Calculated properties

We ran PET-MAD-S 1.6 (machine-learned potential) on CsNbCl$_{6}$ in R$\bar{3}$ (P = 2 GPa) (remark: without LO-TO splitting) and found that its highest phonon wavenumber at q = 0 (without LO–TO splitting) is 366 cm-1.
We ran MACE-MPA-0 (machine-learned potential) on InAl$_{3}$P$_{2}$Sb$_{2}$ in C2 (remark: without LO-TO splitting) and found that its highest phonon wavenumber at q = 0 (without LO–TO splitting) is 391 cm-1.
When a sheet of NbS2 is calculated with rVV10 (remark: without LO-TO splitting), the highest phonon wavenumber at q = 0 (without LO–TO splitting) is 380 cm-1.
When Ca$_{2}$HgO$_{3}$ in P$\bar{3}$m1 is calculated with DFT-r2SCAN (remark: without LO-TO splitting), the highest phonon wavenumber at q = 0 (without LO–TO splitting) is 475 cm-1.
When shandite-type Ni$_{3}$Sn$_{2}$S$_{2}$ in R$\bar{3}$m is calculated with DFT-r2SCAN (remark: without LO-TO splitting), the highest phonon wavenumber at q = 0 (without LO–TO splitting) is 391 cm-1.
When Ca$_{6}$ZrSe$_{8}$ in Fm$\bar{3}$m (under biaxial strain of +1.2% in the (111) plane) is calculated with DFT-r2SCAN (remark: without LO-TO splitting), the highest phonon wavenumber at q = 0 (without LO–TO splitting) is 259 cm-1.
When Mg$_{3}$NF$_{3}$ in Pm$\bar{3}$m is calculated with DFT-r2SCAN (remark: without LO-TO splitting), the highest phonon wavenumber at q = 0 (without LO–TO splitting) is 610 cm-1.
When CN in Pnnm is calculated with DFT-r2SCAN (remark: without LO-TO splitting), the highest phonon wavenumber at q = 0 (without LO–TO splitting) is 1351 cm-1. As measured, CN (Pbca) has a highest zone-centre phonon of 2340 cm⁻¹ (20 K, Raman spectroscopy).